Simulation summary

crystal, space group, system, theory, cell volume per atom [A^3/atom], measured
δ-MoN, P6₃mc, -, r2SCAN, 10.0, volume = 10.01 Å³/atom (diffraction)
LiIn₂AsS₂, I4̄m2, -, PET-OMat-S (machine-learned potential), 25.4, -
CaAg₅Ga, I4̄m2, -, HSE06, 19.6, -
V₁₂PdSn₃, Pmmm, -, r2SCAN, 15.2, -
ScPdNi₄, F4̄3m, +3% uniaxial strain parallel to [110], SevenNet-0 (machine-learned potential), 13.1, -
KFePuSe3, P21/m, -, r2SCAN+rVV10, 28.4, -
Cs₄Fe₂Mo₂O₁₁, P2₁/m, -, r2SCAN, 23.9, -
Mg₂PtO₄, Cmmm, -, PBEsol, 11.1, -